Simulation summary

1. Au4RuSc5 (No. 123): PET-OMat-S (machine-learned potential) atomic volume 19 A^3/atom
2. In2Hg3Se6 (No. 146): r²SCAN+rVV10 atomic volume 29 A^3/atom
3. GaZnZr (No. 12): DFT-r2SCAN atomic volume 17 A^3/atom
4. Fe3Cr (No. 123): PET-OMat-S (machine-learned potential) atomic volume 11 A^3/atom
5. Zn5SnS5Se (Pm): PET-OMat-S (machine-learned potential) atomic volume 22 A^3/atom
6. TaCr2Tl2Se6 (No. 12): r²SCAN+rVV10 atomic volume 25 A^3/atom
7. GaTlF6 (No. 148): DFT (LDA) atomic volume 12 A^3/atom
8. Pt2AgAu5 (I4/mmm), -3% uniaxial strain along [110]: TM atomic volume 16 A^3/atom
9. BaSrZn6In (P-3m1), P-3m1 order with 100% unlike pairs: DFT-r2SCAN atomic volume 22 A^3/atom
10. NiCoRh2Mo4 (No. 11), periodic 2/2 multilayer: DFT-PBEsol atomic volume 13 A^3/atom
11. Ca0.875Y0.125VO3 (No. 62), disordered solid solution: r²SCAN+U atomic volume 11 A^3/atom
12. Ni3TcCe2Si4 (No. 115): DFT-r2SCAN atomic volume 16 A^3/atom
13. Sc4Pt2PdNi (R-3m), at 4 GPa: DFT-r2SCAN atomic volume 17 A^3/atom
14. SnPdSr2O6 (No. 14): DFT-r2SCAN atomic volume 13 A^3/atom
15. MoPaO5 (No. 15): DFT-r2SCAN atomic volume 14 A^3/atom
16. Sc2Zr2O7 (Amm2): DFT-r2SCAN atomic volume 12 A^3/atom
17. barium tetragermanate (BaGe4O9) (No. 150): DFT-r2SCAN atomic volume 13 A^3/atom [observed: BaGe4O9 (P3): volume = 13.17 Å³/atom (diffraction)]
18. Y2H2SeS3 (Pm), +1.5% uniaxial strain along [010]: optB88-vdW atomic volume 22 A^3/atom
19. Mo4UAl3O20 (No. 1): r²SCAN+U atomic volume 15 A^3/atom
20. Na2CsSbSe4 (No. 121), [100] axis strained uniaxially by +0.8%: DFT-PBEsol atomic volume 33 A^3/atom
21. DyPt8P2 (C2/m): DFT-r2SCAN atomic volume 16 A^3/atom
22. B1 table salt: r²SCAN0 atomic volume 22 A^3/atom [observed: volume = 22.43 Å³/atom (diffraction)]
23. InGa3P2Sb2 (Cmm2), P1 order: PET-OMat-S (machine-learned potential) atomic volume 27 A^3/atom
24. Ga5P2As2Sb (R3m), at 6 GPa: DFT-r2SCAN atomic volume 21 A^3/atom
25. UHg2 (P6/mmm): DFT-r2SCAN atomic volume 24 A^3/atom [observed: volume = 23.00 Å³/atom (diffraction)]
26. CuNi2Zr (No. 123): OFR2 atomic volume 13 A^3/atom
27. FePdAu2 (P4/mmm): DFT-r2SCAN atomic volume 16 A^3/atom
28. Pb8AgCuAu2Ni4 (No. 12), at 2 gigapascals: MACE-MPA-0 (machine-learned potential) atomic volume 22 A^3/atom
29. PtSnHfTe6 (No. 156), at 1.5 gigapascals: rev-vdW-DF2 atomic volume 28 A^3/atom
30. Li3Sr3P2Sb (P-62m): PET-OMAD-S (machine-learned potential) atomic volume 23 A^3/atom
31. PdNiMnO6 (No. 149): r²SCAN+rVV10 atomic volume 10 A^3/atom
32. PbCd5O8H6F4 (No. 1): r²SCAN+rVV10 atomic volume 11 A^3/atom